{"formula": "KNaAu2H6", "sg": "P4/m", "xc": "HSE", "theoretical VBM–CBM gap [eV]": 2.9}
{"formula": "FrLaO2", "sg": "P63/mmc", "xc": "r²SCAN", "remark": "without LO-TO splitting", "ω_max(Γ) [cm⁻¹]": 425}
{"formula": "GdIr2Ge2", "sg": "I4/mmm", "xc": "r²SCAN", "formation energy [eV/atom]": -0.8}
{"formula": "LaGaO3", "sg": "Imma", "case": "+1.5% uniaxial strain along [001]", "xc": "LDA (VWN)", "remark": "doubtful", "hole effective mass (harmonic mean over directions) [m_0]": 1.548}
{"formula": "Ba3Cu2S2F4", "sg": "I4/mmm", "xc": "r²SCAN", "volume [Å^3/atom]": 19}
{"formula": "Y2W3Si4", "sg": "P21/c", "xc": "GGA-PBE", "net magnetization [μB per atom]": 0.0}
{"formula": "wurtzite BN", "experiment": "BN (zincblende, F-43m): shear modulus 399 GPa (single crystal, Brillouin scattering); BN (α, P63/mmc): Young's modulus 33.73 GPa (ceramic, 298 K, hot-pressed, perpendicular to pressing direction)", "xc": "GGA-PBEsol", "arithmetic mean of the Voigt and Reuss shear moduli [GPa]": 390.8, "Young's modulus E in the Hill approximation [GPa]": 876.6, "elastic stiffness c11 [GPa]": 952.2, "elastic stiffness c12 [GPa]": 139.2, "elastic stiffness c13 [GPa]": 59.26}
{"formula": "Sc2AlN3", "sg": "P-3m1", "xc": "MACE-MPA-0 (machine-learned potential)", "volume [Å^3/atom]": 11}
{"formula": "MnWI5", "sg": "C2/m", "xc": "r2SCAN+U+rVV10", "density [g/cm3]": 5.44, "decomposition energy ΔE_d (compound minus competing phases) [meV/atom]": 55}
{"formula": "Ag2SeO3", "sg": "Cm", "experiment": "Ag2SeO3 (P21/c): volume 14.53 Å³/atom (diffraction)", "xc": "rev-vdW-DF2", "volume [Å^3/atom]": 16}
{"formula": "WMoC2", "sg": "P-6m2", "xc": "r²SCAN", "formation energy [eV/atom]": -0.2}
{"formula": "αII-VO(PO4)", "xc": "r²SCAN", "theoretical minimum direct band gap [eV]": 2.36}
{"formula": "TiWN2", "sg": "P-6m2", "xc": "GGA-PBE", "theoretical VBM–CBM gap [eV]": 0.0}
{"formula": "NiOsIr2", "sg": "I4/mmm", "xc": "r²SCAN", "net magnetization [μB per atom]": 0.0}
{"formula": "MnH2BO3(OH)", "sg": "P21", "xc": "GGA-PBE", "decomposition energy ΔE_d (compound minus competing phases) [meV/atom]": 32}
{"formula": "GaAs containing 10^19.55 Zn atoms/cm³, grown at 1000 °C and anion richness 0.6 (0 = anion-poor, 1 = anion-rich)", "xc": "HSE (33% exact exchange) with charged-cell correction", "acceptor binding energy [eV]": 0.0236}